Calculated properties

| formula | space group | system | expt. | functional | remark | result |
|---|---|---|---|---|---|---|
| Yb2Si2O7 | C2/m | - | - | r²SCAN | - | K/G 2.34; longitudinal acoustic velocity 6.32 km s⁻¹; transverse acoustic velocity 3.30 km s⁻¹; average sound speed v_avg 3.69 km s⁻¹; Debye temperature θ_D 472 K; κ_min 1.3 W m-1 K-1 |
| MgPd8Cu2 | C2/m | - | - | r²SCAN | - | bare Drude plasma energy 4.03 eV; lowest principal unscreened plasma frequency 3.33 eV; energy of the lowest plasmon mode 7.34 eV; Q_LSP (−ε′/ε″) at 633 nm 0.56; total solar absorptance of an opaque surface 32 %; visible light transmission (VLT) through a 10 nm film 24 % |
| Bi2 Nb1 Rh2 Y1 | Pmn2_1 | - | - | r²SCAN | signs depend on the cell's orientation | piezoelectric strain tensor component d15 9.8 pC/N; piezoelectric strain tensor component d24 -5.9 pC/N; piezoelectric strain tensor component d31 4.8 pC/N; piezoelectric strain tensor component d32 -3.9 pC/N; piezoelectric strain tensor component d33 0.7 pC/N |
| Al2 Mn1 Te4 | I-42m | at 300 K | - | r²SCAN+rVV10 | - | frequency at 50% cumulative lattice thermal conductivity 38 1/cm; frequency at 90% cumulative lattice thermal conductivity 80 1/cm |
| Cr1 O6 Sb1 Sr2 | Fm-3m | - | Cr1 O6 Sb1 Sr2 (P-1): ordered moment = 2.368 μB (for Cr, 2 K, neutron powder diffraction) | HSE | - | largest magnitude of the magnetisation integrated over one Cr-centred atomic sphere 2.44 μ_B |
| Mg2 Y1 Zn2 | I4/mmm | - | - | r²SCAN | - | density of electronic states at ε_F 0.54 per eV per atom |
| Dy1 Ni1 Sn4 | Cmmm | (010) surface, slab: large | - | r²SCAN | - | r²SCAN adsorption energy of O -1.74 eV |
| Sr3LaFe4O12 | Im-3m | - | - | r²SCAN+U | - | total magnetic moment per atom 0.85 μB per atom |
| amorphous indium zinc oxide (In0.7Zn0.3O1.35) | - | - | - | r²SCAN | a learned potential made the glass | total dielectric constant (electronic + ionic) 15.7 |
| Li1 O7 P2 Ti1 | P2_1 | - | - | HSE | - | calculated smallest direct gap 3.19 eV |
| inverse trirutile Cr2MoO6 | - | - | - | HSE06, on the structure from r²SCAN+U | - | electronic contribution to the dielectric constant 6.50 |
| Au1 Nb1 Sn2 | P3_1 | - | - | r²SCAN | - | crystallographic density D_x 10.40 g/cm^3; decomposition energy ΔE_d (compound minus competing phases) 15 meV/atom; E_coh 4.23 eV atom⁻¹; D(E_F) 0.19 per eV per atom |
| Cs2CuI8 | P-1 | - | - | HSE | - | calculated band gap 1.18 eV |
| Pd3 Sr3 Zn2 | Cmcm | - | - | r²SCAN | - | density of electronic states at ε_F 0.40 per eV per atom |
| ScInCr2O8 | P-3m1 | - | - | optB88-vdW | - | atomic volume 16.1 Å3/atom |
| Mn1 Se5 Sn4 | I4 | - | - | r²SCAN+rVV10 | - | energy offset ΔE to the next same-spin valence band 0.18 eV |
| Bi3Te4 | R-3m | - | - | r²SCAN+rVV10 | - | calculated band gap 0.00 eV |
| ordered Ag2Te0.75Se0.25 | P1 | - | - | r²SCAN + SOC | - | valence-band spin-splitting energy 35 meV; spin-splitting energy ΔE (CB) 21 meV; k-linear conduction-band spin-splitting coefficient 0.57 eV Å |
| Bi2 Cs2 S6 U1 | C2/m | - | - | r²SCAN+rVV10 shifted to the HSE06 gap | - | calculated E_onset − E_g 0.48 eV; photon energy at which the direct absorption coefficient reaches 10 μm⁻¹ 4.52 eV; 589 nm absorption coefficient due to k-conserving transitions 0.00 per μm; ideal solar cell efficiency for a 0.5 μm thick absorber with direct absorption only 2.8 % |
| Nb2 S6 Sn1 | P-3m1 | - | - | r²SCAN+rVV10 | without LO-TO splitting | maximum zone-center phonon frequency (no LO-TO splitting) 391 1/cm |
| Fe3 Ga2 La1 | P6/mmm | - | - | r²SCAN | - | avg. Bader charge (La) 1.23 e; avg. Bader charge (Fe) -0.18 e; avg. Bader charge (Ga) -0.34 e |
| Ni4 Sb12 Sr1 | Im-3 | - | - | r²SCAN | - | shear modulus G 31.4 GPa; Young's modulus (Y) 82.9 GPa; Poisson's ratio ν 0.32; crystallographic density D_x 7.39 g/cm^3; bulk modulus B 77.4 GPa; universal anisotropy index A^U 0.45 |
| Co4 Hf3 In4 Ni4 Zr1 | P-43m | - | - | r²SCAN | - | crystallographic density D_x 10.49 g/cm^3; average nearest-neighbor distance ⟨d_NN⟩ 2.707 Å; unit-cell parameter a 6.269 Å; average nearest-neighbor distance around Hf (CN = 8) 2.710 Å; average nearest-neighbor distance around Zr (CN = 8) 2.730 Å |
| Cl1 Ga1 Te1 | Pnnm | Ga(Te) center, in the growth that favours it most | - | r²SCAN+rVV10 with HSE06 band edges | further charges may be stable; From another starting structure this defect rearranged the whole cell, so a lower form exists, its energies are upper limits, and its levels may be wrong | energy of formation for net charge +3 with the electron chemical potential at the VBM -0.58 eV; energy of formation for net charge +2 with the electron chemical potential at the VBM -0.03 eV; energy of formation for net charge +1 with the electron chemical potential at the VBM 0.80 eV; energy of formation for net charge 0 with the electron chemical potential at the VBM 2.35 eV; energy of formation for net charge -1 with the electron chemical potential at the VBM 3.17 eV; energy of formation for net charge -2 with the electron chemical potential at the VBM 6.26 eV |